r2SCAN meta-GGA run on 2H-La₂Co₇ finished: volume per atom = 15.4 Å3/atom
BLYP run on MgWS4 (space group P2/c), -3% biaxial strain in the (100) plane finished: volume per atom = 21.3 Å3/atom
r2SCAN meta-GGA run on rock-salt HgSe finished: volume per atom = 23.6 Å3/atom; vs experiment: HgSe (F-43m): volume = 28.15 Å³/atom (diffraction)
MS2 run on PdCu3Ga8 (space group P4/mmm) finished: volume per atom = 15.3 Å3/atom
MS2 run on Sr₃SiS (space group No. 221) finished: volume per atom = 34.7 Å3/atom
r2SCAN+rVV10 run on Pb2ZnO2Cl2 (space group C2/m) finished: volume per atom = 19.8 Å3/atom
HSE06 hybrid DFT run on CuNb₁₃O₃₃ (space group No. 12), +4.5% (100) biaxial strain finished: volume per atom = 14.8 Å3/atom; vs experiment: unstrained CuNb13O33 (C2/m): volume = 14.04 Å³/atom (294 K, diffraction)
rev-vdW-DF2 run on InGa₇Te₃Se₅ (space group No. 156), -1.5% (0001) biaxial strain finished: volume per atom = 27.1 Å3/atom
r2SCAN meta-GGA run on YCr₂B₆ (space group No. 71) finished: volume per atom = 9.2 Å3/atom
HSE06 hybrid DFT run on LaAsO₄ (space group No. 141) finished: volume per atom = 14.9 Å3/atom
MACE-MPA-0 (machine-learned potential) run on BaGeP₂S₈ (space group No. 12) finished: volume per atom = 24.5 Å3/atom
B1WC run on ZnTiN2 (space group P3m1) finished: volume per atom = 10.4 Å3/atom